Calculated properties

r2SCAN+rVV10 run on PtRb2S2 in Immm, temperature: 300 K finished: lattice thermal conductivity (a) = 7.9 W/(m K), lattice thermal conductivity (b) = 2.0 W/(m K), lattice thermal conductivity (c) = 2.1 W/(m K)
r2SCAN+rVV10 run on InSiTe3 in P-31m, temperature: 300 K finished: lattice thermal conductivity (a) = 2.4 W/(m K), lattice thermal conductivity (b) = 2.4 W/(m K), lattice thermal conductivity (c) = 0.91 W/(m K) [lab value: InSiTe3 (P-3): thermal conductivity = 0.75 W/(m K) (polycrystal, 95% dense, 295 K, laser flash)]
r2SCAN+U run on Mn3YBa4O12 in R-3m, temperature: 300 K finished: lattice thermal conductivity (a) = 2.0 W/(m K), lattice thermal conductivity (b) = 2.0 W/(m K), lattice thermal conductivity (c) = 2.0 W/(m K)
r2SCAN+rVV10 run on α-TiNI in Pmmn, temperature: 600 K finished: lattice thermal conductivity = 4.6 W/(m K), isotopically pure lattice thermal conductivity = 4.6 W/(m K), lattice thermal conductivity in 100 nm grains = 3.6 W/(m K), lattice thermal diffusivity = 2.4 mm²/s, isochoric heat capacity = 1.88 MJ/(m³ K), heat capacity weighted anharmonic linewidth percent of frequency = 4.6
r²SCAN run on RbScO2 in R-3m, at 300 K finished: lattice thermal conductivity = 8.6 W/(m K), isotopically pure lattice thermal conductivity = 8.7 W/(m K), lattice thermal conductivity in 100 nm grains = 6.1 W/(m K), lattice thermal diffusivity = 3.6 mm²/s, isochoric heat capacity = 2.37 MJ/(m³ K), heat capacity weighted anharmonic linewidth percent of frequency = 2.5
r²SCAN run on ordered TiGe0.25Si1.75 in P-1, temperature: 600 K (remark: metallic, and in good metals electrons carry most of the heat; by PBEsol, their part is 39 W/(m K) at 300 K; the lattice part leaves out scattering by electrons, so may be too high) finished: lattice thermal conductivity = 7.7 W/(m K), isotopically pure lattice thermal conductivity = 8.0 W/(m K), lattice thermal conductivity in 100 nm grains = 6.0 W/(m K), lattice thermal diffusivity = 2.8 mm²/s, isochoric heat capacity = 2.76 MJ/(m³ K), heat capacity weighted anharmonic linewidth percent of frequency = 1.1
r²SCAN run on TiMg3SrN4 in Cm, temperature: 600 K finished: lattice thermal conductivity (a) = 3.8 W/(m K), lattice thermal conductivity (b) = 6.0 W/(m K), lattice thermal conductivity (c) = 3.5 W/(m K)
r2SCAN+rVV10 run on ZrGeTeSe3 in Cmc21, at 300 K finished: lattice thermal conductivity (a) = 9.9 W/(m K), lattice thermal conductivity (b) = 1.1 W/(m K), lattice thermal conductivity (c) = 3.3 W/(m K)
r²SCAN run on VSrTeO6 in P-31c, temperature: 300 K finished: lattice thermal conductivity (a) = 3.9 W/(m K), lattice thermal conductivity (b) = 3.9 W/(m K), lattice thermal conductivity (c) = 2.6 W/(m K)
r2SCAN+rVV10 run on SnHgRb2Te4 in I-42m, temperature: 300 K finished: lattice thermal conductivity (a) = 0.53 W/(m K), lattice thermal conductivity (b) = 0.53 W/(m K), lattice thermal conductivity (c) = 0.97 W/(m K)
r²SCAN run on tetragonal YbLiF4, temperature: 600 K finished: lattice thermal conductivity = 2.7 W/(m K), isotopically pure lattice thermal conductivity = 2.7 W/(m K), lattice thermal conductivity in 100 nm grains = 2.2 W/(m K), lattice thermal diffusivity = 0.80 mm²/s, isochoric heat capacity = 3.43 MJ/(m³ K), heat capacity weighted anharmonic linewidth percent of frequency = 5.5
r²SCAN run on NaBaP3O9 in P212121, at 300 K finished: lattice thermal conductivity = 0.97 W/(m K), isotopically pure lattice thermal conductivity = 0.98 W/(m K), lattice thermal conductivity in 100 nm grains = 0.84 W/(m K), lattice thermal diffusivity = 0.50 mm²/s, isochoric heat capacity = 1.94 MJ/(m³ K)
r²SCAN run on tetragonal Fe3B in I-4, temperature: 600 K (remark: metallic, and in good metals electrons carry most of the heat; the lattice part leaves out scattering by electrons, so may be too high) finished: lattice thermal conductivity (a) = 4.7 W/(m K), lattice thermal conductivity (b) = 4.7 W/(m K), lattice thermal conductivity (c) = 5.4 W/(m K)
r2SCAN+U run on SnCrMnO6 in P4_2nm, temperature: 600 K finished: lattice thermal conductivity (a) = 7.6 W/(m K), lattice thermal conductivity (b) = 7.6 W/(m K), lattice thermal conductivity (c) = 8.7 W/(m K)
r2SCAN+U run on V2MgO2F6 in P1, temperature: 600 K finished: lattice thermal conductivity = 1.9 W/(m K), isotopically pure lattice thermal conductivity = 1.9 W/(m K), lattice thermal conductivity in 100 nm grains = 1.8 W/(m K), lattice thermal diffusivity = 0.68 mm²/s, isochoric heat capacity = 2.85 MJ/(m³ K), heat capacity weighted anharmonic linewidth percent of frequency = 6.6
r²SCAN run on Tb3WO6(BO3) in P63, at 300 K finished: lattice thermal conductivity (a) = 2.6 W/(m K), lattice thermal conductivity (b) = 2.6 W/(m K), lattice thermal conductivity (c) = 3.6 W/(m K)
r2SCAN+rVV10 run on SnIn2CdAs4 in I-42m, temperature: 600 K finished: lattice thermal conductivity (a) = 5.1 W/(m K), lattice thermal conductivity (b) = 5.1 W/(m K), lattice thermal conductivity (c) = 5.0 W/(m K)
r2SCAN+rVV10 run on Mn2PS6 in P-31m, temperature: 600 K finished: lattice thermal conductivity = 15 W/(m K), isotopically pure lattice thermal conductivity = 15 W/(m K), lattice thermal conductivity in 100 nm grains = 11 W/(m K), lattice thermal diffusivity = 6.9 mm²/s, isochoric heat capacity = 2.22 MJ/(m³ K), heat capacity weighted anharmonic linewidth percent of frequency = 1.0
r²SCAN run on Ba3ZnRu2O9 in P63/mmc, at 300 K finished: lattice thermal conductivity (a) = 3.0 W/(m K), lattice thermal conductivity (b) = 3.0 W/(m K), lattice thermal conductivity (c) = 3.1 W/(m K)
r2SCAN+rVV10 run on Cu2ZnSnTe3Se in Cm, at 300 K finished: lattice thermal conductivity (a) = 8.3 W/(m K), lattice thermal conductivity (b) = 8.1 W/(m K), lattice thermal conductivity (c) = 7.7 W/(m K)
r2SCAN+U run on CaMnTi2O6 in P42mc, at 300 K finished: lattice thermal conductivity = 3.7 W/(m K), isotopically pure lattice thermal conductivity = 3.7 W/(m K), lattice thermal conductivity in 100 nm grains = 3.1 W/(m K), lattice thermal diffusivity = 1.2 mm²/s, isochoric heat capacity = 2.98 MJ/(m³ K), heat capacity weighted anharmonic linewidth percent of frequency = 3.3
r²SCAN run on kotoite-type Cd3B2O6, temperature: 300 K finished: lattice thermal conductivity (a) = 3.6 W/(m K), lattice thermal conductivity (b) = 3.7 W/(m K), lattice thermal conductivity (c) = 3.1 W/(m K)
r2SCAN+rVV10 run on In3AgAs2S2 in P-4m2, temperature: 600 K finished: lattice thermal conductivity (a) = 0.95 W/(m K), lattice thermal conductivity (b) = 0.95 W/(m K), lattice thermal conductivity (c) = 0.33 W/(m K)
r2SCAN+rVV10 run on ordered CdSnSb0.5As1.5 in C2, temperature: 300 K finished: lattice thermal conductivity (a) = 5.4 W/(m K), lattice thermal conductivity (b) = 5.2 W/(m K), lattice thermal conductivity (c) = 5.7 W/(m K)
r²SCAN run on Sc2S3 in Fddd, at 300 K finished: lattice thermal conductivity = 5.1 W/(m K), isotopically pure lattice thermal conductivity = 5.2 W/(m K), lattice thermal conductivity in 100 nm grains = 3.1 W/(m K), lattice thermal diffusivity = 3.0 mm²/s, isochoric heat capacity = 1.74 MJ/(m³ K), heat capacity weighted anharmonic linewidth percent of frequency = 1.2
r2SCAN+U run on Al3CoO6 in R3, temperature: 600 K finished: lattice thermal conductivity = 15 W/(m K), isotopically pure lattice thermal conductivity = 15 W/(m K), lattice thermal conductivity in 100 nm grains = 11 W/(m K), lattice thermal diffusivity = 3.4 mm²/s, isochoric heat capacity = 4.29 MJ/(m³ K), heat capacity weighted anharmonic linewidth percent of frequency = 1.4
r2SCAN+U run on PtNiZnO4 in Imma, temperature: 300 K finished: lattice thermal conductivity (a) = 27 W/(m K), lattice thermal conductivity (b) = 49 W/(m K), lattice thermal conductivity (c) = 33 W/(m K)
r2SCAN+rVV10 run on InHg2AgTe4 in I-42m, temperature: 300 K finished: lattice thermal conductivity = 0.64 W/(m K), isotopically pure lattice thermal conductivity = 0.64 W/(m K), lattice thermal conductivity in 100 nm grains = 0.49 W/(m K), lattice thermal diffusivity = 0.54 mm²/s, isochoric heat capacity = 1.19 MJ/(m³ K), heat capacity weighted anharmonic linewidth percent of frequency = 5.7
r²SCAN run on BiSrO3 in R3, temperature: 300 K finished: lattice thermal conductivity = 2.4 W/(m K), isotopically pure lattice thermal conductivity = 2.4 W/(m K), lattice thermal conductivity in 100 nm grains = 1.8 W/(m K), lattice thermal diffusivity = 1.1 mm²/s, isochoric heat capacity = 2.15 MJ/(m³ K), heat capacity weighted anharmonic linewidth percent of frequency = 4.9
r²SCAN run on Al4BaNa2Si4O16 in Iba2, temperature: 300 K finished: lattice thermal conductivity (a) = 2.6 W/(m K), lattice thermal conductivity (b) = 2.7 W/(m K), lattice thermal conductivity (c) = 2.9 W/(m K)
r2SCAN+U run on Ni7Sr9O21 in R-3c, temperature: 300 K finished: lattice thermal conductivity (a) = 1.4 W/(m K), lattice thermal conductivity (b) = 1.4 W/(m K), lattice thermal conductivity (c) = 1.6 W/(m K)
r2SCAN+rVV10 run on GaGeSb in P-3m1, temperature: 600 K (remark: metallic, and in good metals electrons carry most of the heat; the lattice part leaves out scattering by electrons, so may be too high) finished: lattice thermal conductivity = 11 W/(m K), isotopically pure lattice thermal conductivity = 11 W/(m K), lattice thermal conductivity in 100 nm grains = 5.5 W/(m K), lattice thermal diffusivity = 7.0 mm²/s, isochoric heat capacity = 1.53 MJ/(m³ K), heat capacity weighted anharmonic linewidth percent of frequency = 1.5